[r²SCAN+rVV10] C16H13BrO4 (P-1): electron mass (at 20° from [110]) = 3.3 m_e, electron mass (at 21° from [1−10]) = 4.9 m_e
[r²SCAN] Hf2TaFe5B2 (P4/mbm): net spin moment (with spin-orbit coupling) = 1.14 μB per formula unit
[r²SCAN] Sr2MgAu3In4 (P-4m2): interband ε2 (0.5 eV) = 67, interband ε2 (0.75 eV) = 31, interband ε2 (1 eV) = 17, interband ε2 (1.25 eV) = 11, interband ε2 (1.5 eV) = 11, interband ε2 (2 eV) = 13
[r²SCAN+rVV10 with HSE06 band edges] SrCa2Te3 (Immm), lithium-for-strontium substitution, Δμ at the growth limit of lowest defect ΔH_f (remark: further charges may be stable): formation energy with Fermi level at valence band top (charge +1) = 1.45 eV, formation energy with Fermi level at valence band top (charge 0) = 1.05 eV, formation energy with Fermi level at valence band top (charge -1) = 1.18 eV
[r²SCAN] CeCdSn2 (P4/mmm): states at the Fermi level per eV per atom of its element (Ce 5d) = 0.51, states at the Fermi level per eV per atom of its element (Ce 4f) = 1.05, states at the Fermi level per eV per atom of its element (Cd 4d) = 0.008, states at the Fermi level per eV per atom of its element (Sn 5s) = 0.048, states at the Fermi level per eV per atom of its element (Sn 5p) = 0.34
[r²SCAN+rVV10] amorphous (Ta2O5)0.504(HfO2)0.496 (remark: a learned potential made the glass; this method failed its lab check; its conductivities tend to be low): Allen-Feldman thermal conductivity at 300 K = 0.693 W/(m K), thermal diffusivity at 300 K = 0.305 mm²/s
[PBEsol] Bi2O3 (bismuth(III) oxide) (Pbca): change of the mean refractive index with pressure = 92.09 10⁻³ per GPa, largest stress-optic coefficient = 27.64 per TPa, largest acousto-optic figure of merit for longitudinal sound = 455.62 10⁻¹⁵ s³/kg, largest Brillouin figure n⁷p²/ρv = 1846.7 10⁻⁹ m² s/kg
[r²SCAN with HSE06 band edges] AgAlO2 (silver aluminum oxide) (P6_3/mmc), europium-for-silver substitution, in equilibrium with the host's decomposition products (remark: further charges may be stable): formation energy with Fermi level in mid gap = 4.39 eV
[r²SCAN] K3NbO(HF2)F5 (C2/c): percent change of axes for 1 percent of volume (a) = 0.20, percent change of axes for 1 percent of volume (b) = 0.44, percent change of axes for 1 percent of volume (c) = 0.36
[r²SCAN+rVV10] LaPdSb (P6_3/mmc): resistivity times mean free path along worst axis = 400 ×10⁻¹⁶ Ω m²
[r²SCAN+rVV10] LaAuBi (R-3m): field gradient's asymmetry (La) = 0.00
[r²SCAN] MgHf2Zr3 (P4/mmm): field gradient Vzz (Mg) = -1.20 ×10²¹ V/m², field gradient's asymmetry (Mg) = 0.00, quadrupole coupling size (Mg) = 5.79 MHz, highest NQR line (Mg) = 1.74 MHz
[r²SCAN] Sc5AgZn4 (P4/mmm): unscreened plasma energy of free electrons = 4.17 eV, least unscreened plasma energy over polarisations = 3.74 eV, lowest plasmon = 12.80 eV, sunlight absorbed by an opaque piece = 47 %, daylight through a 10 nm film = 32 %, width of hyperbolic range = 0.00 eV
[r²SCAN] LiSiBO4 (I-4): elastic constant (C11) = 195 GPa, elastic constant (C12) = 22.4 GPa, elastic constant (C13) = 77.3 GPa, elastic constant (C33) = 183 GPa, elastic constant (C44) = 92.1 GPa, elastic constant (C66) = 80.3 GPa
[r²SCAN+U] TlCeIn2I6 (R3): electron density of states mass = 22 m_e, effective density of conduction states at 300 K = 2.5e+21 per cm³, distance to the next conduction band of its spin = 0.00 eV, distance to the conduction bottom of the other spin = 0.89 eV, hole mass = 1.2 m_e, hole density of states mass = 1.1 m_e
[r²SCAN shifted to the HSE06 gap+SOC] Rb3HPo (Pm-3m): refractive index at long wavelengths = 2.06, electronic permittivity = 4.24, refractive index at 589 nm = 2.29, onset of direct absorption at 1 per μm = 2.34 eV, calculated onset above band gap = 0.03 eV, onset of direct absorption at 10 per μm = 2.98 eV
[r²SCAN] TbRuO4 (P2_1/c): formation energy = -2.3 eV/atom
[r²SCAN+U] Ba2Cu2NiF12 (P-1), absolute temperature 300 K: lattice thermal conductivity (a) = 1.9 W/(m K), lattice thermal conductivity (b) = 2.0 W/(m K), lattice thermal conductivity (c) = 1.6 W/(m K)
[perturbation theory (r²SCAN)] Ag2GaAlO4 (P-3m1), temperature: 300, bands: hse06, carriers: holes, doping: 19: electronic permittivity, as AMSET was given it = 5.4
[DD-RSH-CAM] KSrP (P4/nmm): calculated band gap = 2.0 eV
[r²SCAN+rVV10 with HSE06 band edges] Ga2AlSb3 (I-4m2), silicon-for-aluminum substitution: transition level above valence band (+1/0) = 1.07 eV, transition level below conduction band (+1/0) = 0.11 eV
[r²SCAN] TaNiIr (Cmcm): permittivity at 633 nm (ε1) = 3.3, permittivity at 633 nm (ε2) = 21
[r²SCAN] C5H3AgN6 (P2_1/c): r2SCAN gap without the coupling = 1.43 eV
[r²SCAN+SOC] MnSnMoO6 (P4_2nm): magnetic anisotropy constant = 0.75 MJ/m³, magnetic anisotropy energy = 0.23 meV per magnetic atom, magnetic anisotropy field = 3.2 T, magnetic hardness parameter = 1.67, bound on the energy product = 67 kJ/m³, spin magnetisation = 0.58 T
[HSE06] Cd3Hg2SeTe4 (I-4m2): calculated smallest direct gap = 0.734 eV
[r²SCAN+rVV10] Eu2PBr (R-3m): net magnetic moment = 3.5 μB/atom
[r²SCAN] Ca2PdSi3 (Fmmm): nearest neighbours (Si–Si) = 2.35 Å, nearest neighbours (Pd–Si) = 2.37 Å, nearest neighbours (Ca–Pd) = 3.18 Å
[r²SCAN+U] Ba3Mn2O6 (I4/mmm): mean on site force constant (Ba) = 111 N/m, mean on site force constant (Mn) = 237 N/m, mean on site force constant (O) = 100 N/m
[PBEsol] SnGe12Si3 (P3m1): lowest optical phonon at the zone centre (negative if imaginary) = 31.18 cm⁻¹
[r²SCAN+rVV10] SrPa2S6 (P-31m): field gradient Vzz (S) = -0.65 ×10²¹ V/m², field gradient's asymmetry (S) = 0.74, quadrupole coupling size (S) = 1.09 MHz, highest NQR line (S) = 0.590 MHz
[HSE06] LaTaO4 (P2/c): volume = 14 Å³/atom; vs experimental value: LaTaO4 (Cmc21): volume 13.70 Å³/atom (diffraction)
[SG4] GeSi7C2 (R3m): calculated band gap = 0.0 eV